First-principles data

1. Ni2B (I4/mcm): r2SCAN compression modulus 277 GPa [experiment: bulk modulus = 236.8 GPa (powder, high-pressure X-ray diffraction)]
2. LiScP$_{2}$O$_{7}$ (P2$_{1}$, monoclinic): r2SCAN compression modulus 58 GPa
3. LiGaO2 (Pna21): r2SCAN compression modulus 95 GPa
4. BaLaIr2Ge6 (Amm2): r2SCAN compression modulus 101 GPa